DFT results

DFT (PBEsol) gives ZrS [P4/nmm, no. 129] (-1.6% equibiaxial strain in (110)) an average DOS within approximately ±0.2 eV of the Fermi level of 0.633 states/eV per atom, a strain energy E_s of 10.25 meV/atom and an average in-plane normal stress (+ tensile, − compressive) of -6.261 GPa.
hybrid DFT (HSE06) gives cubic perovskite SrSiO3 a smallest HSE06 direct gap between the first and second conduction bands near the band edge (up to 5 eV) of 2.67 eV.
DFT (r2SCAN) gives ordered BeSnAs1.5P0.5 [C2, no. 5] (remark: signs depend on the cell's orientation) a second harmonic generation (SHG) coefficient d23 of -38.2 pm/V, a second harmonic generation (SHG) coefficient d16 of 30.1 pm/V, a second harmonic generation (SHG) coefficient d14 of -23.1 pm/V and a second harmonic generation (SHG) coefficient d22 of -4.42 pm/V.
hybrid DFT (HSE06) gives Zr_Sc-V_Sc in cubic Sc2O3 (remark: at or just beyond a band edge in HSE06) a (2−/4−) CTL above the VBM of 5.80 eV and a (2−/4−) CTL below the CBM of -0.10 eV.
DFT (r2SCAN) gives Sc2Zn2Ga [Cmmm, no. 65] a plasma frequency of 4.50 eV, a root-mean-square Fermi velocity of 4.43 ×10⁵ m/s, a ρ_0λ product of 11.4 ×10⁻¹⁶ Ω m², an ω_p,min of 3.94 eV, a maximum plasma energy ħω_p of 5.05 eV and a ρλ along the most favorable axis of 9.22 ×10⁻¹⁶ Ω m².
HISS predicts that the neutral Cr_Ti defect in TiCr2Mn [F-43m, no. 216] (periodic cell with 32 atoms) has an average DOS within approximately ±0.4 eV of the Fermi level of 0.533 states/eV per atom.
OFR2 gives the C_B defect (site 4 of 4) in W3CrB4 [P1, no. 1] (sublattice concentration 1/16) an average DOS within approximately ±0.4 eV of the Fermi level of 0.448 states/eV per atom.
r2SCAN+rVV10 gives Zn2SiO4 (11-20) (R-3) with a MgI2 (0001) (P-3m1) overlayer a W_sep of 0.208 J m-2, a shortest film–substrate distance of 2.98 Å and a potential step due to the interface dipole of -0.416 eV.
r2SCAN+rVV10 gives ordered CdTe0.75Se0.25 [Pmm2, no. 25] a mean Bader effective charge Q_B of Cd of 0.66 e, a mean Bader effective charge Q_B of Te of -0.61 e and a mean Bader effective charge Q_B of Se of -0.81 e.
r2SCAN+rVV10 predicts that Rb3I2Cl [P-3m1, no. 164] has a m_e* in the ab plane of 0.39 m_0 and an electron effective mass along c of 0.35 m_0.
r2SCAN-L predicts that Sc3BiTe2 [I4/mmm] has an average DOS within approximately ±0.2 eV of the Fermi level of 0.692 states/eV per atom.
PET-MAD-S 1.6 (machine-learned potential) gives ordered Mg0.5Zn0.5S0.5Se0.5 [R3m, no. 160] (remark: without LO-TO splitting) a top zone-centre optical mode of 346 cm-1.
DFT (r2SCAN) gives Cr2Pd3Pt3 [Pmmm, no. 47] a maximum local spin magnetic moment μ_spin within a sphere of 3.34 Bohr magnetons.
r2SCAN+rVV10 predicts that ThPtSn [F-43m, no. 216] has a total magnetic moment per atom of 0.00 Bohr magnetons per atom.
DFT (r2SCAN) gives SrB5O7F3 [Cmc2_1, no. 36] (remark: signs depend on the cell's orientation) a r51 of 1.29 pm/V, a r13 of 1.05 pm/V, a r33 of -0.68 pm/V, a r42 of -0.33 pm/V and a r23 of -0.04 pm/V.
hybrid DFT (HSE06) gives the (11-20) surface of TiNiAl2 [P3m1] (5.6 Å film) an average DOS within approximately ±0.2 eV of the Fermi level of 0.425 states/eV per atom.
DFT (r2SCAN) gives Sc3TiNi8 [R3m] a plasma frequency of 2.71 eV, a root-mean-square Fermi velocity of 2.03 ×10⁵ m/s, a ρ_0λ product of 16.3 ×10⁻¹⁶ Ω m², an ω_p,min of 2.36 eV, a maximum plasma energy ħω_p of 2.87 eV and a ρλ along the most favorable axis of 14.8 ×10⁻¹⁶ Ω m².
hybrid DFT (HSE06) predicts that olivine FePO4 [Pnma] has a size of the largest magnetic moment inside any iron atomic sphere of 4.01 Bohr magnetons. In experiments on FePO4 (Pnma), the ordered moment is 4.15 μB (for Fe, at 2 K, by neutron diffraction, on a powder).
r2SCAN+rVV10 predicts that CsHgNbCl6 [P312, no. 149] has a magnitude of the Nb quadrupole coupling constant of 1.10 MHz, a highest ν_NQR(Nb) of 0.184 MHz, an EFG V_zz (Cl) of 7.41 ×10²¹ V/m², a Cl-site field-gradient asymmetry parameter of 0.43, a magnitude of the Cl quadrupole coupling constant of 14.6 MHz and a highest ν_NQR(Cl) of 7.53 MHz.
DFT (r2SCAN) gives NaYP2S6 [P-1] an elastic tensor component C44 of 23.0 GPa, an elastic tensor component C55 of 14.7 GPa, an elastic tensor component C66 of 13.7 GPa, an elastic tensor component C14 of -3.4 GPa, an elastic tensor component C15 of 2.7 GPa and an elastic tensor component C16 of -2.1 GPa.
MACE-MPA-0 (machine-learned potential) gives Na2AgAuSe2 [P-6m2, no. 187] a lowest Γ-point phonon frequency excluding acoustic modes (imaginary reported as negative) of 26.98 cm-1.
hybrid DFT (HSE06) gives the V_Al defect in ZnAlON [Pmc2_1, no. 26] a (3+/+) CTL above the VBM of 1.05 eV, a (3+/+) CTL below the CBM of 2.39 eV, a (+/−) CTL above the VBM of 1.07 eV, a (+/−) CTL below the CBM of 2.37 eV, a (−/2−) CTL above the VBM of 1.86 eV and a (−/2−) CTL below the CBM of 1.58 eV.
r2SCAN+rVV10 shifted to the HSE06 gap predicts that RbCuIn2Br8 [R-3, no. 148] has a calculated excess of the optical onset over the energy gap of 0.52 eV, a direct absorption edge (α = 10 μm⁻¹) of 3.36 eV, an α_direct at λ = 589 nm of 0.00 per μm and an ideal PCE at 0.5 μm absorber thickness (direct transitions only) of 4.8 %.
DFT (r2SCAN) gives Pd5Cu4Al [P4/mmm, no. 123] a ratio of absorption cross-section to particle volume for a small sphere suspended in water at wavelengths of 400 to 700 nm of 21 μm²/μm³ and a ratio of absorption cross-section to particle volume for a small sphere suspended in water at wavelengths of 700 to 1350 nm of 4.2 μm²/μm³.
PET-MAD-S 1.6+D3(BJ) (machine-learned potential) predicts that In5AlAs6 [P3m1] (-0.75% uniaxial strain along [1-100]) has a lowest Γ-point phonon frequency excluding acoustic modes (imaginary reported as negative) of 28.91 cm-1.
DFT (r2SCAN) predicts that Ca4AlP [P2/c, no. 13] has a DOS at the Fermi level of 0.31 per eV per atom.
DFT (r2SCAN) predicts that WAlGe [Fdd2] has a density of states at the Fermi level with spin-orbit coupling of 0.45 per eV per atom.
DFT (r2SCAN) gives Hf3VRu4 [P4/mmm, no. 123] a density of states at the Fermi level with spin-orbit coupling of 0.25 per eV per atom and a cohesive energy with SOC of 6.57 eV/atom.
DFT (r2SCAN) predicts that Li3AgNp2S6 [C2/m, no. 12] has a hole effective mass along b of 0.38 m_0 and an effective hole mass along the crystallographic c axis of 1.2 m_0.
DFT (r2SCAN) gives Ba2Pt6GaGe [R-3m, no. 166] a position of the reflectivity dip of 520 nm and a reflectance at the dip of 47 %.
DFT (r2SCAN) predicts that MgAu5Sb [P4/mmm, no. 123] has an Au–Au nearest-neighbor distance of 2.89 Å, a shortest Mg–Au distance of 2.89 Å and a shortest Au–Sb distance of 2.90 Å.
DFT (r2SCAN) predicts that La2PdCu [P2_1/m, no. 11] has a bulk modulus of 58 GPa.